First-principles data

Cd2SrBr6 in P-62m
functional: DFT-PBEsol
me*: 0.16 m₀

face-centered cubic gold (111) grown on monoclinic lanthanum oxyorthosilicate (10-1), lattice match 3
functional: r2SCAN+rVV10
remark: this method failed a lab check: work of separation
work of separation: 0.738 J/m^2

CuV3O8 in Cm
functional: DFT (r2SCAN)
density of states at the Fermi energy: 0.36 per eV per atom

Pt2MnSi in Cmcm
functional: DFT (r2SCAN)
remark: the magnetic order is undecided
magnetic moment per atom: 1.05 Bohr magnetons per atom

Al3P2As in Imm2, under biaxial strain of -0.8% in the (001) plane
functional: DFT (r2SCAN)
lowest zone-centre optic mode frequency (negative when imaginary): 117.9 cm^-1
average κL at 300 K: 52.43 W/m-K
directionally averaged lattice thermal conductivity at 300 K without isotope scattering: 52.43 W/m-K

MgInCrO4 in P4122, T = 600 K
functional: r2SCAN+U
upper cut-off frequency enclosing 50% of the integrated spectral thermal conductivity κ(ω): 59 cm^-1
upper cut-off frequency enclosing 90% of the integrated spectral thermal conductivity κ(ω): 112 cm^-1

BaCe2O4 in Pnma
functional: r2SCAN+U
root-mean-square displacement of Ba along one axis at 298 K: 0.091 Å
root-mean-square displacement of Ce along one axis at 298 K: 0.074 Å
root-mean-square displacement of O along one axis at 298 K: 0.098 Å

hematite (ferric oxide), (11-20) slab
functional: r2SCAN+U+rVV10
γ_surf: 1.75 J/m^2
expt.: Fe2O3 (R-3c): mean surface energy 1.35 J/m² (300 K)

PtSbAs in P213
functional: hybrid DFT (HSE06)
calculated Eg^dir: 0.78 eV
bandgap calculated with spin–orbit coupling (SOC): 0.36 eV
calculated direct band gap with SOC: 0.80 eV

RhSbTe4 in P2/m
functional: r2SCAN+rVV10
ρλ along the worst axis: 22.7 ×10⁻¹⁶ Ω m²

Ti5Rh3 in P63/mcm, Mo substitutional on Ti (MoTi) (8-fold site), substitution level 1/20
functional: DFT-PBEsol
N(E) within ~0.4 eV of EF: 1.135 states/eV per atom

Cmc21 Al4CO4(010) on P63/mmc MoS2(0001)
functional: r2SCAN+rVV10 with HSE06 band edges
valence band offset Ev(Al4CO4) − Ev(MoS2): -2.78 eV
conduction band offset Ec(Al4CO4) − Ec(MoS2): 0.984 eV

cobalt orthogermanate (Co2GeO4) in R-3m
functional: r2SCAN+U and PBEsol+U
static εr: 10.4
expt.: Co2GeO4 (Fd-3m): static permittivity 10.08 (polycrystal, kHz capacitance)

Ca5MnS6 in C2/m
functional: DFT (r2SCAN)
B/G: 1.53
speed of sound (longitudinal): 6.56 km/s
S-wave velocity VS: 3.88 km/s
mean sound speed: 4.29 km/s
Debye temperature TD: 455 K
minimum lattice thermal conductivity: 1.0 W/m-K

Mg2(SeO3)F2 in Pnma
functional: DFT (r2SCAN)
remark: without LO-TO splitting
highest phonon wavenumber at q = 0 (without LO–TO splitting): 867 cm^-1

ThNiSn in F-43m
functional: r2SCAN with spin–orbit coupling
remark: The undoped crystal's own electrons and holes change the coefficient by 10 μV/K or more up to 10¹⁹ per cm³ at 300 K, up to 10²⁰ at 600 K and up to 10²⁰ at 900 K, and the second set's often at heavier doping and lower temperature too. Those values, of which some even have their sign reversed, hang on the gap, and on giving electrons and holes the same relaxation time. HSE06 gives these bands a gap of 0.20 eV
intrinsic carrier density at 300 K: 1.6e+18 cm^-3
intrinsic carrier density at 600 K: 2.4e+19 cm^-3
intrinsic carrier density at 900 K: 8.8e+19 cm^-3

Ca5Ga6O14 in Cmc21, Ga vacancy (VGa), 8b site (0.24, 0.1, 0.27), under growth conditions most favorable to the defect
functional: r2SCAN with HSE06 band edges
energy of formation for net charge +3 with the electron chemical potential at the VBM: 2.38 eV
energy of formation for net charge +2 with the electron chemical potential at the VBM: 2.58 eV
energy of formation for net charge +1 with the electron chemical potential at the VBM: 3.73 eV
energy of formation for net charge 0 with the electron chemical potential at the VBM: 5.05 eV
energy of formation for net charge -1 with the electron chemical potential at the VBM: 6.82 eV
energy of formation for net charge -2 with the electron chemical potential at the VBM: 9.20 eV

Na4DyPu3S8 in R-3m
functional: DFT (r2SCAN)
magnetic moment at the plutonium sites with 4f moments omitted: 4.74 μB

Ag3(AsF6)F6 in P-1
functional: DFT (r2SCAN)
mh* (7° from a): 2.6 m₀
hole effective mass at 15 degrees from the crystallographic c direction: 6.0 m₀
effective mass of holes at 9° to the ac-plane normal: 9.2 m₀

Cu5Al3 in Cmmm
functional: DFT-PBEsol
mean atomic volume: 12.4 Å³/atom

MoWPt4Co2 in Amm2, 1 + 1 superlattice
functional: optB88-vdW
calculated VBM–CBM gap: 0.00 eV

Mn2FeTaO6 in R3
functional: r2SCAN+U
lowest optical phonon frequency at Γ: 141 cm^-1

Mg3Cd2ZnTe6 in P3m1
functional: PET-OMat-S+D3(BJ) (machine-learned potential)
lowest zone-centre optic mode frequency (negative when imaginary): 18.10 cm^-1
average κL at 300 K: 2.937 W/m-K
κph(300 K) perpendicular to the c axis: 3.281 W/m-K
c-axis phonon thermal conductivity κph at T = 300 K: 2.250 W/m-K
directionally averaged lattice thermal conductivity at 300 K without isotope scattering: 2.993 W/m-K

C15H13F2NO4 in P-1
functional: r2SCAN+rVV10
energy separation between the two highest valence bands: 0.31 eV